{"formula": "Ir₂ZnSr₆O₁₂", "sg": "C2/m", "xc": "r2SCAN", "mean atomic volume [Å³ per atom]": 14}
{"formula": "CuCsO", "sg": "Cmcm", "xc": "r2SCAN", "mean atomic volume [Å³ per atom]": 26, "expt.": "volume 25.60 Å³/atom (diffraction)"}
{"formula": "Ba₂B₁₀O₁₇", "sg": "P1̄", "xc": "HSE06+D3", "mean atomic volume [Å³ per atom]": 11, "expt.": "volume 10.64 Å³/atom (296 K, diffraction)"}
{"formula": "SnGaInO₅", "sg": "P2/m", "xc": "r2SCAN", "mean atomic volume [Å³ per atom]": 13}
{"formula": "NiPdTe3", "sg": "Cmc21", "xc": "r2SCAN", "mean atomic volume [Å³ per atom]": 23}
{"formula": "Pd5In3", "sg": "Cmmm", "xc": "r2SCAN", "mean atomic volume [Å³ per atom]": 17, "expt.": "Pd5In3 (Pbam): volume 16.35 Å³/atom (diffraction)"}
{"formula": "fluorite neptunium(IV) oxide", "xc": "r2SCAN-L", "mean atomic volume [Å³ per atom]": 13, "expt.": "volume 13.37 Å³/atom (diffraction)"}
{"formula": "Ruddlesden-Popper strontium orthotitanate", "sg": "I4/mmm", "case": "(110) biaxial strain, ε = +0.5%", "xc": "SCAN+rVV10", "mean atomic volume [Å³ per atom]": 14, "expt.": "unstrained Sr2TiO4 (I4/mmm): volume 13.58 Å³/atom (diffraction)"}
{"formula": "BaCaEuSb2", "sg": "Cmc21", "xc": "r2SCAN+rVV10", "mean atomic volume [Å³ per atom]": 37}
{"formula": "RuIr", "sg": "P3̄m1", "xc": "HSE06", "mean atomic volume [Å³ per atom]": 14}
{"formula": "lithium hexafluorotantalate", "sg": "R3̄", "xc": "r2SCAN", "mean atomic volume [Å³ per atom]": 13}
{"formula": "GaAg₃Sr", "sg": "I4mm", "xc": "r2SCAN", "mean atomic volume [Å³ per atom]": 23}
{"formula": "ZrNb3C4", "sg": "Pm-3m", "xc": "HISS+SOC", "mean atomic volume [Å³ per atom]": 11}
{"formula": "NbTi₆Hf", "sg": "Amm2", "xc": "r2SCAN", "mean atomic volume [Å³ per atom]": 18}
{"formula": "Al₂YN₃", "sg": "Cmc2₁", "xc": "r2SCAN", "mean atomic volume [Å³ per atom]": 12}
{"formula": "Zr₂NaN₃O₁₂", "sg": "R3̄c", "case": "NSP calculation", "xc": "HSE06", "mean atomic volume [Å³ per atom]": 12}
{"formula": "ZrHfSi", "sg": "I4/mmm", "xc": "TM", "mean atomic volume [Å³ per atom]": 19}
{"formula": "L12 GaFe₃", "case": "-1.5% uniaxial strain parallel to [111]", "xc": "r2SCAN", "mean atomic volume [Å³ per atom]": 12, "expt.": "unstrained GaFe3 (Pm-3m): volume 12.45 Å³/atom (diffraction)"}
{"formula": "zirconium monochloride", "sg": "P3̄m1", "xc": "r2SCAN+rVV10", "mean atomic volume [Å³ per atom]": 22, "expt.": "ZrCl (R-3m): volume 22.37 Å³/atom (diffraction)"}
{"formula": "Tc₂MoV₆", "sg": "C2/m", "xc": "r2SCAN", "mean atomic volume [Å³ per atom]": 14}
{"formula": "AuGeSb", "sg": "P2₁3", "xc": "PET-OMat-S (machine-learned potential)", "mean atomic volume [Å³ per atom]": 23}
{"formula": "RhSrO₆Cl", "sg": "P312", "xc": "SevenNet-0+D3(BJ) (machine-learned potential)", "mean atomic volume [Å³ per atom]": 13}
{"formula": "magnesium metavanadate", "sg": "Pbca", "xc": "r2SCAN+U", "mean atomic volume [Å³ per atom]": 13, "expt.": "MgV2O6 (C2/m): volume 11.28 Å³/atom (diffraction)"}
{"formula": "NbPd4Ge", "sg": "C2/c", "xc": "r2SCAN", "mean atomic volume [Å³ per atom]": 15}